In experiments on Lu2V2O7 (Fd-3m), the ordered moment is 0.95 μB (powder, for V, 5 K, SQUID saturation moment per V). When pyrochlore Lu2V2O7 (ferromagnetic) is calculated with DFT (r2SCAN), the mean density of states in a window of roughly ±0.4 eV centred on EF is 0.226 states/eV per atom, the spin polarisation near the Fermi level is 99.98 % and the largest on-site spin moment is 1.012 μB.

When an aluminum substitutional on zinc in minrecordite (CaZn(CO3)2) is calculated with r2SCAN with HSE06 band edges (remark: further charges may be stable), the PL FWHM (300 K, hole capture, initial charge 0) is 1.14 eV.

When an aluminum-on-carbon antisite in hexagonal ScAl3C3 in #194 (4f site at (1/3, 2/3, 0.09), at the chemical potential limit minimizing the defect formation energy) is calculated with r2SCAN with HSE06 band edges (remark: further charges may be stable), the E_f(q = +3, EF = E_VBM) is 3.46 eV, the E_f(q = +2, EF = E_VBM) is 3.78 eV, the E_f(q = +1, EF = E_VBM) is 4.14 eV, the E_f(q = 0, EF = E_VBM) is 4.55 eV and the E_f(q = -1, EF = E_VBM) is 5.27 eV.

When TiPdGe/Ge(111) is calculated with DFT (r2SCAN), the interfacial energy γ is 0.87 J/m².

We ran r2SCAN+U shifted to the HSE06 gap on BaMo2O2(P2O7)2 in P21/c and found that its refractive index in the long-wavelength limit is 1.82, its ε∞ is 3.32, its n(589 nm) is 1.86, its long-wavelength Δn is 0.128, its optical birefringence at 589 nm is 0.145 and its Abbe's number is 25.

When the (001) surface of Bi3O2Se3 in I4/mmm is calculated with r2SCAN+rVV10, the semilocal ionisation potential IP = E_vac − EV is 5.07 eV and the surface electron affinity at the semilocal level is 4.48 eV.

We ran PET-OMat-S (machine-learned potential) on trigonal CoAgAl in #156 and found that its K0 is 111 GPa.

When beta-Mn3Al9Si is calculated with DFT (r2SCAN), the partial DOS of Mn 3d states at EF per eV and Mn atom is 0.73, the partial DOS of Al 3p states at EF per eV and Al atom is 0.19 and the partial DOS of Si 3p states at EF per eV and Si atom is 0.18.